First-principles data

| Crystal | Symmetry | Case | Functional | Result | experiment |
|---|---|---|---|---|---|
| lead sulfide (100)/cubic hafnium oxide (111) junction | - | - | r²SCAN+rVV10 | interface separation energy 0.532 J/m²; shortest film–substrate distance 2.56 Å; interfacial dipole -0.757 eV | - |
| Pd2PtMg3 | P4/mmm, No. 123 | - | r²SCAN+rVV10 | mean density of states in a window of roughly ±0.4 eV centred on EF 0.249 states/eV per atom | - |
| Zn2SnSe4 | I-4 | Se on Sn's site | r²SCAN+rVV10 with HSE06 band edges | ZPL for capture of a valence-band hole (initial charge state -1) 1.39 eV; Franck–Condon relaxation energy on hole trapping by the -1 charge state 0.66 eV; mean energy of the phonons coupled to hole capture by a centre of charge -1 13 meV; lower bound on the Huang–Rhys factor S for hole capture in charge state -1 51.2; crossing-point barrier for nonradiative multiphonon hole capture by the center in charge state -1 0.20 eV; peak emission energy Eem for hole capture at charge -1 (if radiative) 0.73 eV | - |
| Cu5Pt2Pd | I4/mmm, No. 139 | - | DFT (r2SCAN) | ħω_p (intraband, unscreened) 5.66 eV; minimum unscreened plasma energy over polarizations 5.60 eV; plasmonic FOM (−Re ε/Im ε) at 633 nm 0.61; solar absorptance αs (opaque) 33 %; visible light transmittance of a 10 nm film 26 %; hyperbolic window width 0.00 eV | - |
| Ni5Ba6O15 | R32, No. 155 | Se_{Ni} center (site 2 of 3), sublattice concentration 1/5 | SCAN+rVV10 | calculated largest gap near EF 1.082 eV; calculated gap between the highest occupied and lowest unoccupied levels 1.082 eV | - |
| YBiO4 | P2/c | - | r²SCANh | calculated Eg (direct) 2.26 eV; calculated band gap with SOC 2.25 eV; theoretical density 7.71 g/cc; E_compound − E_competing phases -2 meV atom⁻¹ | - |
| SrPdIn | Pnma | neutral Pd vacancy, Pd-rich | DFT (r2SCAN) | unrelaxed defect formation energy 1.55 eV; change in net magnetisation 0.0 Bohr magnetons | - |
| MgZn3Te4 | P3m1 | (11-20) surface, 10.8 Å film | sX-LDA | calculated Eg 2.56 eV | bulk MgZn3Te4 (alloy, F-43m): band gap = 2.4 eV (UV-vis-NIR transmittance) |